compound  space group  case  functional  remark  result  observed
PdY/HfO2 stack  -  -  r2SCAN with HSE06 band edges  a learned potential made the glass; doubtful  hole barrier height 4.46 eV  -
HfZr3BN3  Pm-3m  -  DFT (r2SCAN)  -  enthalpy of formation -1.66 eV/atom  -
monoclinic Ba2Nb2O7  C2/m  +3% uniaxial strain parallel to [010]  evGW0@r2SCAN  -  computed E_gap 5.97 eV  -
monoclinic Hf3Ni2Ge4  C2/m  -  DFT (r2SCAN)  -  enthalpy of formation -0.57 eV/atom  -
tetragonal AgCuZnGeTe4  I-4  -  HSE06+D3  -  enthalpy of formation -0.18 eV/atom  -
orthorhombic Ca4AgAuN2  Amm2  -  DFT (r2SCAN)  -  interband ε_2 at 0.5 eV 27; interband ε_2 at 0.75 eV 3.7; interband ε_2 at 1 eV 1.6; interband ε_2 at 1.25 eV 6.3; interband ε_2 at 1.5 eV 16; interband ε_2 at 2 eV 15  -
Y3In3UTe8  R-3m  -  r2SCAN+rVV10  -  Y 4d PDOS per atom integrated over occupied states 1.9; In 5s PDOS per atom integrated over occupied states 1.9; occupied In 5s band center relative to the valence band maximum -3.61 eV; In 5p PDOS per atom integrated over occupied states 1.1; U 6d PDOS per atom integrated over occupied states 2.4; U 5f PDOS per atom integrated over occupied states 2.9  -
monoclinic SnGeSeTe  P2_1/m  +2% axial strain along [010] at fixed cross-section  rVV10  -  minimum optical phonon frequency ω_min at the Γ point (imaginary modes negative) 21.94 cm^-1  -
orthorhombic Fe13Ga3  Amm2  neutral Fe vacancy defect, 4e site (0.5, 0.25, 0.28), under Fe-rich conditions  DFT (r2SCAN)  -  formation energy of the unrelaxed defect 1.28 eV; total magnetic moment change ΔM -2.7 μB  -
monoclinic MgBe2S3  Cc  -  DFT (r2SCAN)  signs depend on the cell's orientation  piezoelectric coefficient d31 0.2 pC/N; piezoelectric coefficient d32 0.2 pC/N; piezoelectric coefficient d33 -0.9 pC/N; piezoelectric coefficient d35 -1.8 pC/N  -
orthorhombic BaYCuTe3  Cmcm  Fe at the Cu position  r2SCAN+rVV10 with HSE06 band edges  -  (0/+) thermodynamic transition level above the valence band edge 0.58 eV; (0/+) thermodynamic transition level below the conduction band edge 0.58 eV  -
triclinic CaIrBO5  P-1  -  DFT (r2SCAN)  -  SOC-corrected cohesive energy 5.63 eV/atom  -
tetragonal Hf5Te4  I4/m  (001) plane strained biaxially by -0.5%  PET-MAD-S 1.6 (machine-learned potential)  -  average volume per atom 24.0 Å³/atom  -
monoclinic MgSO4·H2O  C2/c  O interstitial  r2SCAN with HSE06 band edges  -  (+/2+) thermodynamic transition level above the valence band edge 0.73 eV; (+/2+) thermodynamic transition level below the conduction band edge 6.95 eV; (0/+) thermodynamic transition level above the valence band edge 1.22 eV; (0/+) thermodynamic transition level below the conduction band edge 6.45 eV; (-/0) thermodynamic transition level above the valence band edge 3.69 eV; (-/0) thermodynamic transition level below the conduction band edge 3.98 eV  -
Sc2AsO2  I4/mmm  -  DFT (r2SCAN)  -  bulk modulus B_0 97 GPa  -
orthorhombic Sr2Pt2Cd  Immm  -  DFT (r2SCAN)  -  modulus of rigidity (G) 28.2 GPa; modulus of elasticity in tension 74.5 GPa; transverse contraction ratio 0.32; mass per unit volume 9.04 g/cm^3; bulk modulus B 67.5 GPa; universal anisotropic index 0.31  -
monoclinic YWN3  C2/c  -  hybrid DFT (HSE06)  -  lattice parameter a 11.04 Å; unit cell dimension b 9.531 Å; unit-cell edge length c 6.246 Å; mass per unit volume 6.856 g/cm^3; mean NN distance 1.916 Å; interaxial angle β in the conventional cell 111.9 degrees  -
TaMnPd6  P-6m2  -  DFT (r2SCAN)  -  mass per unit volume 12.08 g/cm^3; mean NN distance 2.751 Å; lattice parameter a 5.571 Å; unit-cell edge length c 4.473 Å; average distance from the Mn site to its 12 nearest neighbors 2.769 Å  -
hexagonal Sr2Au6Sn3  P-62m  -  DFT (r2SCAN)  -  CIELAB lightness 80; CIE 1976 a* coordinate -1; CIELAB yellow-blue coordinate b* 8; C* 8  -
Co4N  Pm-3m  +3% biaxial strain in the (111) plane, other dimensions held  AM05  -  density of states within about 0.2 eV of the Fermi energy 1.398 states/eV per atom; spin polarization around the Fermi energy -81.01 %; largest on-site spin moment 1.924 μB; strain energy 28.35 meV atom⁻¹; average in-plane stress (σ_xx + σ_yy)/2 (tensile > 0) 14.41 GPa  Co4N (Pm-3m): ordered moment 1.43 μB (film, for Co, 300 K, XMCD)
monoclinic ScVO2(SeO3)2  P2_1/c  vanadium on the Sc site  DD-RSH-CAM  further charges may be stable  (0/+) thermodynamic transition level above the valence band edge 1.82 eV; (0/+) thermodynamic transition level below the conduction band edge 3.93 eV; (-/0) thermodynamic transition level above the valence band edge 2.68 eV; (-/0) thermodynamic transition level below the conduction band edge 3.07 eV  -
tetragonal ZrNi2Si2  I4/mmm  sheared by +6.75% between the [100] and [001] axes  PBEsol+DMFT  -  maximum long-time d-shell magnetic moment in the paramagnetic phase 0.055 μB; maximum equal-time d-shell moment 0.966 μB; mass enhancement m*/m 1.141  -
orthorhombic Sr2ZnP2  Cmc2_1  -  r2SCAN+rVV10  -  Sr RMS displacement per axis at 298 K 0.099 Å; Zn RMS displacement per axis at 298 K 0.119 Å; P RMS displacement per axis at 298 K 0.093 Å  -
trigonal CaSn2S3  P-3m1  -  DFT-PBEsol  -  minimum optical phonon frequency ω_min at the Γ point (imaginary modes negative) 57.43 cm^-1  -
monoclinic In8Te12S3  C2/c  -  r2SCAN+rVV10  -  mass per unit volume 5.69 g/cm^3; ΔE vs. competing phases -12 meV atom⁻¹; E_coh 3.09 eV/atom  -
cubic Zr6AuBi  Pm-3  -  DFT (r2SCAN)  -  density of states at the Fermi level 0.62 per eV per atom  -
tetragonal ZrZn2Si  P4/mmm  -  DFT (r2SCAN)  -  resistivity ρ at 300 K 10.0 μΩ cm  -
rhombohedral Cd4Zn3S6Se  R3m  (0001)-plane biaxial strain: +1%, cell clamped out of plane  hybrid DFT (HSE06)  without LO-TO splitting  highest-frequency Γ mode without LO–TO splitting 325 cm^-1  -
AlInP2(100) [zincblende (110)] deposited on SiO2(100) (I-42d)  -  -  r2SCAN+rVV10  -  minimum interfacial distance 1.68 Å  -
YBS3  P21/c  -  DFT (r2SCAN)  -  Y 4d PDOS per atom integrated over occupied states 1.7; B 2p PDOS per atom integrated over occupied states 2.3; S 3p PDOS per atom integrated over occupied states 4.5; occupied S 3p band center relative to the valence band maximum -2.53 eV  -
monoclinic Ti5Sn  P2_1/m  -  DFT (r2SCAN)  -  largest atomic magnetic moment 0.74 μB; magnetization 0.00 T; unsigned degree of spin polarisation at E_F 0.00 %  -
cubic MgCd7Te8(210) surface  F-43m  top layer a half-occupied layer of Te, then 4 Cd, from the bulk band edges  hybrid DFT (HSE06)  -  E_vac − E_CBM 4.54 eV  -